1. HgO18W6 in P6: DFT-HSE06 formation energy -2.01 eV per atom
2. CsLu7S11 in Cmce: r2SCAN+D3 lattice constant a 15.158 Å, lattice constant b 13.291 Å, lattice constant c 18.696 Å; vs experiment: a = 15.228, b = 13.357, c = 18.777 Å (293 K, diffraction, on the paper's own axes)
3. O11Ru4Sr4 in Pm: DFT-r2SCAN states at the Fermi level per eV per atom of its element (Sr 4d) 0.052, states at the Fermi level per eV per atom of its element (Ru 4d) 1.08, states at the Fermi level per eV per atom of its element (O 2p) 0.16
4. La5Mo4O16 in P1: r2SCAN+U bulk over shear modulus 2.35, longitudinal sound speed 5.73 km/s, transverse sound speed 2.99 km/s, mean sound speed 3.34 km/s, Debye temperature 419 K, minimum lattice thermal conductivity 1.2 W/(m K)
5. Cl4HPu in P-1: r2SCAN+rVV10 shifted to the HSE06 gap onset of direct absorption at 1 per μm 3.48 eV, calculated onset above band gap 0.08 eV, onset of direct absorption at 10 per μm 5.90 eV, direct absorption at 589 nm 0.00 per μm, efficiency of an ideal solar cell 0.5 μm thick by direct absorption 1.3 %
6. C8H10Br2CdN6O2 in P-1: r2SCAN+rVV10 formation energy -0.38 eV per atom
7. Cu2Ga2S3Se(11-1) in C2, terminated by CuGaSeS over Cu, from the bulk band edges: DFT-r2SCAN surface electron affinity 4.12 eV
8. Fe2MoRh5 in I4/mmm: r2SCAN with spin–orbit coupling magnetic anisotropy constant -1.13 MJ/m³, magnetic anisotropy energy -0.38 meV per magnetic atom